First-principles data

- GaVO₄ (gallium vanadate) in #12, free holes: r²SCAN + spin-orbit coupling S at carrier concentration 1e+18 cm⁻³ and T = 900 K 838 μV/K, S at carrier concentration 1e+19 cm⁻³ and T = 900 K 640 μV/K, S at carrier concentration 1e+20 cm⁻³ and T = 900 K 442 μV/K, S at carrier concentration 1e+21 cm⁻³ and T = 900 K 247 μV/K
- AuCuS₂Se₂ in #11: DFT-r2SCAN 3p-projected electron count per S site in the occupied bands 4.4, occupied S 3p band center relative to the valence band maximum -4.00 eV
- Ca2V2O7 in P-1, electrons: HSE06 + spin-orbit coupling (remark: The electrons are so heavy that they may hop rather than move in bands, which the calculation assumes) (PF/τ)_max (300 K) 1.9 ×10¹⁰ W/(m K² s), (PF/τ)_max (600 K) 2.1 ×10¹⁰ W/(m K² s), (PF/τ)_max (900 K) 2.1 ×10¹⁰ W/(m K² s)
- AsIn₃Sb₂ in #119: DFT-r2SCAN lowest zone-center optical phonon frequency (negative if imaginary) 40.22 cm-1
- MnGe6Se8 in R-3: r²SCAN + spin-orbit coupling spin part of the magnetisation 0.09 T
- GeTiN2O in I4mm, on the lattice of HfTiN2O: TASK computed minimum vertical band gap 1.485 eV
- 2H-tungsten diselenide, V(W)-V(W): DFT-r2SCAN (remark: the host may rearrange around v_W–v_W(-1)) (0/−1) acceptor level above the valence band 0.35 eV, (−1/−2) double acceptor level above the valence band 0.78 eV
- non-crystalline W–Si–B (70 at.% W, 13 at.% Si and 17 at.% B): DFT-r2SCAN (remark: a learned potential made the glass) ρ 15.794 g cm⁻³, energy of formation 0.142 eV/atom
- Au₂Be₂Cu₃ in #12: DFT-r2SCAN bare conduction-electron plasma energy Ep 6.85 eV, lowest of the three principal unscreened plasma energies 5.95 eV, plasmonic FOM (−Re ε/Im ε) at 633 nm 1.1, αs (opaque sample) 27 %, luminous transmittance of a 10 nm thick film 32 %, bandwidth of hyperbolic dispersion 0.00 eV
- Ba₃O₇Ti₂ in #139, electron transport: r²SCAN + spin-orbit coupling S at carrier concentration 1e+18 cm⁻³ and T = 300 K -533 μV/K, S at carrier concentration 1e+19 cm⁻³ and T = 300 K -336 μV/K, S at carrier concentration 1e+20 cm⁻³ and T = 300 K -154 μV/K, S at carrier concentration 1e+21 cm⁻³ and T = 300 K -28 μV/K
- Os on amorphous HfO2: DFT-r2SCAN (remark: a learned potential made the glass; this method failed a lab check: effective work function on HfO₂) effective work function 4.40 eV
- BaAu2Zn in R-3m: DFT-r2SCAN compression modulus 57 GPa
- C₅H₆CdCl₃N₃O₂ in #15: r²SCAN+rVV10 shifted to the HSE06 gap refractive index in the long-wavelength limit 1.82, high-frequency relative permittivity 3.32, refractive index at 589 nm 1.90, Δn(λ → ∞) 0.372, 589 nm birefringence 0.460, Abbe's number 13
- Cu₂NiSi in #123: DFT-r2SCAN Cu 3d PDOS at EF (states/eV/Cu atom) 0.14, Ni 3d PDOS at EF (states/eV/Ni atom) 0.63, Si 3p PDOS at EF (states/eV/Si atom) 0.51
- tetragonal rutile stannic oxide, Nb(Sn): r²SCAN with HSE06 band edges (remark: further charges may be stable) (+1/0) donor level above the valence band 2.58 eV, (+1/0) donor level below the conduction band 0.26 eV
- non-crystalline Fe–Ta–Hf–B (77 at.% Fe, 6 at.% Ta, 5 at.% Hf and 12 at.% B): DFT-r2SCAN (remark: a learned potential made the glass) ρ 8.929 g cm⁻³, mean coordination number 12.385, mean nearest-neighbour bond distance 2.575 angstrom, energy of formation 0.040 eV/atom
- CaAuIn in P-62m: DFT-r2SCAN reflectivity (450 nm) 51 %, reflectivity (550 nm) 62 %, reflectivity (633 nm) 67 %, reflectivity (650 nm) 67 %
- GeHf₃O₈ in #121: DFT-r2SCAN cv at 298 K 0.299 J g⁻¹ K⁻¹
- Fd-3m C(100) on Pna21 ZnSiN2(010): r²SCAN+rVV10 with HSE06 band edges valence band discontinuity ΔEv (positive if higher in C) 2.07 eV, conduction band discontinuity ΔEc (positive if higher in C) 2.49 eV
- Ga₂Nb in #62: DFT-r2SCAN G-modulus 88.8 GPa, Young's modulus (Y) 221 GPa, Poisson ratio (ν) 0.24, mass density 8.01 g cm⁻³, bulk modulus of elasticity 142 GPa, universal anisotropy index (5G_V/GR + KV/KR − 6) 0.14
- Au₂S₃Si in #36: r²SCAN+rVV10 shifted to the HSE06 gap refractive index along the a axis at 589 nm 2.66, index of refraction along b at a wavelength of 589 nm 2.81, refractive index along the c axis at 589 nm 2.93
- Ca₂Lu₂O₉Si₂ in #14: PBEsol ΔSCF, scaled to measurement est. first 4f-to-5d transition energy of Ce(III) in absorption 3.71 eV
- Ag3VO4 in I-42m: r²SCAN shifted to the HSE06 gap computed absorption onset relative to the band gap 0.98 eV, threshold energy for direct absorption of 10 per micrometer 3.95 eV, direct absorption coefficient at 589 nm 0.00 per μm, η_max of an ideal 0.5 μm thick solar cell (direct transitions only) 6.9 %
- Na8As2S in C2/m: DFT-r2SCAN formation enthalpy -0.7 eV/atom